Mg1 Mo1 O4 (Cmcm) | PBEsol | calculated band gap: 3.93 eV [lab value: Mg1 Mo1 O4 (C2/m): band gap 4.97 eV (single crystal, optical absorption edge)]
K2BaPtO4 (I-4m2), -1% biaxial strain in the (001) plane | r2SCAN | 589 nm reflectivity: 22.04 % | RI at 589 nm: 1.339 | absorption index k at 589 nm: 1.183 | RI at 193 nm: 2.219 | absorption index k at 193 nm: 0.901
Au2 Sc1 Y2 (P4/mbm) | r2SCAN | DOS(EF): 1.04 per eV per atom
Bi6 O12 W1 (R-3) | HSE06 | calculated band gap: 3.42 eV